formula  space group  case  experiment  theory  remark  result
TlSe-type InGaSe2  I4/mcm  +2.4% uniaxial strain along [110], other dimensions held  -  DFT (r2SCAN)  -  mean distance to the nearest neighbour 2.617 Å; shortest distance from In to its first shell of neighbours 3.164 Å; longest distance from In to its first shell of neighbours 3.492 Å
ErPO4  I41/amd  at 600 K  -  DFT (r2SCAN)  -  median free path (heat carriers) 34 nm; median speed (heat carriers) 3.5 km/s; median lifetime (heat carriers) 10 ps
orthorhombic cadmium diphosphide  -  -  CdP2 (P43212): thermal conductivity 15 W/(m K) (single crystal, 300 K)  DFT-PBEsol  -  lowest optical phonon at the zone centre (negative if imaginary) 56.18 cm⁻¹; mean lattice thermal conductivity at 300 K 9.320 W/(m K); mean lattice thermal conductivity at 300 K with a single isotope of each element 9.519 W/(m K)
tetragonal YSc₂Al₂  P4/mbm, no. 127  -  -  DFT (r2SCAN)  -  reflectance (450 nm) 40 %; reflectance (550 nm) 44 %; reflectance (633 nm) 51 %; reflectance (650 nm) 52 %
WSi2N4 on WSe2  -  -  -  r²SCAN+rVV10 with HSE06 band edges  this method failed a lab check: barrier for holes  hole barrier from the lower sheet into the upper 0.492 eV
orthorhombic Sc₂Zn₅Al  Amm2, no. 38  -  -  DFT (r2SCAN)  -  interband ε2 (0.5 eV) 74; interband ε2 (0.75 eV) 43; interband ε2 (1 eV) 36; interband ε2 (1.25 eV) 36; interband ε2 (1.5 eV) 29; interband ε2 (2 eV) 17
rhombohedral Ni₁₀Ge₃O₁₆  R-3m, no. 166  temperature: 300  -  Boltzmann equation in PET-OMat, on a structure that the potential relaxed and DFT didn't  without scattering by spins  lattice thermal conductivity along b at 300 K by the Boltzmann equation in a learned potential 12.77 W/(m K); lattice thermal conductivity along c at 300 K by the Boltzmann equation in a learned potential 14.47 W/(m K)
tetragonal Cu₂GaBSe₄  I-4, no. 82  electrons as charge carriers  -  HSE06 + SOC  -  highest power factor over relaxation time (with a coefficient of at least 100 microvolt per K, 300 K) 1.6 ×10¹⁰ W/(m K² s); highest power factor over relaxation time (with a coefficient of at least 100 microvolt per K, 600 K) 13 ×10¹⁰ W/(m K² s); highest power factor over relaxation time (with a coefficient of at least 100 microvolt per K, 900 K) 33 ×10¹⁰ W/(m K² s)
trigonal BiTiNbO₆  P-31c, no. 163  -  -  DFT (r2SCAN)  -  bulk modulus 153 GPa
cubic Ba₂PdTiO₆  Fm-3m, no. 225  electrons as charge carriers  -  HSE06 + SOC  -  highest power factor over relaxation time (300 K) 39 ×10¹⁰ W/(m K² s); highest power factor over relaxation time (600 K) 71 ×10¹⁰ W/(m K² s); highest power factor over relaxation time (900 K) 98 ×10¹⁰ W/(m K² s)
Zr4InC2Bi  P-6m2  -  -  DFT (r2SCAN)  -  bulk modulus 126 GPa
glassy S₀.₃₅Ge₀.₃Te₀.₂₈As₀.₀₇  -  -  -  r²SCAN+rVV10  a learned potential made the glass  density 4.10 g/cm³
monoclinic Y₁₁Ta₅O₂₈  Pm, no. 6  -  -  DFT (r2SCAN)  -  energy above hull 30 meV/atom; cohesive energy 7.36 eV/atom; density 6.80 g/cm³; formation energy with spin-orbit coupling -3.621 eV/atom
tetragonal SrRu₂P₂  I4/mmm, no. 139  -  -  DFT (r2SCAN)  -  quadrupole coupling size (Ru) 61.0 MHz; highest NQR line (Ru) 18.3 MHz; field gradient Vzz (P) -0.39 ×10²¹ V/m²; field gradient's asymmetry (P) 0.00
amorphous Ge36Sb18Se25.3Te20.7  -  -  -  r²SCAN+D3  a learned potential made the glass  formation energy -0.028 eV/atom
orthorhombic Ga₂Al₃PAs₄  Imm2, no. 44  -  -  DFT (r2SCAN)  -  energy of formation -0.57 eV per atom